First-principles data

* CuF6Zr in #87, kelvin: 600: PBEsol+DMFT on the frontier bands at 600 K, paramagnetic PM-phase bandgap E_g with the frontier bands treated in DMFT 6.2 eV, long-lived local moment along one axis from paramagnetic DMFT on the frontier bands 1 Bohr magnetons, instantaneous m_loc along one axis (DMFT, frontier bands) 1 Bohr magnetons
* F6NaPd in #148, kelvin: 600: PBEsol+DMFT on the frontier bands at 600 K, paramagnetic PM-phase bandgap E_g with the frontier bands treated in DMFT 4.1 eV, long-lived local moment along one axis from paramagnetic DMFT on the frontier bands 1 Bohr magnetons, instantaneous m_loc along one axis (DMFT, frontier bands) 1 Bohr magnetons
* ClOTi in #59, kelvin: 600: PBEsol+DMFT on the frontier bands at 600 K, paramagnetic PM-phase bandgap E_g with the frontier bands treated in DMFT 2.4 eV, long-lived local moment along one axis from paramagnetic DMFT on the frontier bands 1 Bohr magnetons, instantaneous m_loc along one axis (DMFT, frontier bands) 1 Bohr magnetons [expt.: ClOTi (orthorhombic FeOCl type, Pmmn): band gap = 2.0 eV (optical spectroscopy)]
* Cl2CrGa2S2 in #8, bands: r2scan, kelvin: 600: r2SCAN+DMFT on the frontier bands at 600 K, paramagnetic PM-phase bandgap E_g with the frontier bands treated in DMFT 5.4 eV, long-lived local moment along one axis from paramagnetic DMFT on the frontier bands 4 Bohr magnetons
* LiNi2O4 in Fd-3m, bands: r2scan, kelvin: 600: r2SCAN+DMFT on the frontier bands at 600 K, paramagnetic PM-phase bandgap E_g with the frontier bands treated in DMFT 0.0 eV, long-lived local moment along one axis from paramagnetic DMFT on the frontier bands 0.4 Bohr magnetons, instantaneous m_loc along one axis (DMFT, frontier bands) 0.71 Bohr magnetons
* VCl2 in Fd-3m, kelvin: 600: PBEsol+DMFT on the frontier bands at 600 K, paramagnetic PM-phase bandgap E_g with the frontier bands treated in DMFT 4.3 eV, long-lived local moment along one axis from paramagnetic DMFT on the frontier bands 3 Bohr magnetons, instantaneous m_loc along one axis (DMFT, frontier bands) 2.99 Bohr magnetons